Calculated properties

Mo₀.₆₂₉W₀.₃₇₁Se₂ (R3m, #160), disordered solid solution by HSE -> calculated VBM–CBM gap 1.44 eV
CuSb₃Zr₂ (P4̄m2, #115) by HSE -> calculated VBM–CBM gap 0.00 eV
B₄TbW (Pbam, #55) by GW (G0W0@HSE06) (remark: 4f levels left out) -> calculated VBM–CBM gap 0.42 eV
AsCr₃Hf₃P₂ (P6̄2m, #189) by vdW-DF -> calculated VBM–CBM gap 0.00 eV
AsGeSe (C2/m, #12) by GW (G0W0@r2SCAN) -> calculated VBM–CBM gap 1.27 eV
Sn₄Ti₆Zr (R3̄m, #166), -1% biaxial strain in the (0001) plane by GGA-PBEsol -> calculated VBM–CBM gap 0.00 eV
Pt₂RuSc₃(110) surface (P4/mmm, #123), 9.3 Å film by r2SCAN+SOC -> calculated VBM–CBM gap 0.00 eV
As₃Ga₄P₅Sb₄ (Pmm2, #25) by sX-LDA -> calculated VBM–CBM gap 0.00 eV
NaCd2GaSe3S (Cm) by WC -> calculated VBM–CBM gap 1.06 eV
Zn(IO3)(OH) (Cc) by HSE -> calculated VBM–CBM gap 4.97 eV
O₃SnTi (R3̄c, #167) by M08-SO -> calculated VBM–CBM gap 4.75 eV [measured: O3SnTi (R-3): band gap = 1.82 eV (powder, diffuse reflectance)]
Br₅RbTl₄ (Immm, #71) by r2SCAN+rVV10 -> calculated VBM–CBM gap 2.73 eV
Br₆FeIr (P3̄1c, #163) by HSE -> calculated VBM–CBM gap 1.94 eV
IrYZn (P6̄2m, #189) by r²SCAN -> calculated VBM–CBM gap 0.00 eV
Cu₃V (Pm3̄m, #221), on the lattice of VIr3 by GGA-PBEsol -> calculated VBM–CBM gap 0.00 eV
CuMnZrS4 (Imma) by r²SCAN -> calculated VBM–CBM gap 0.00 eV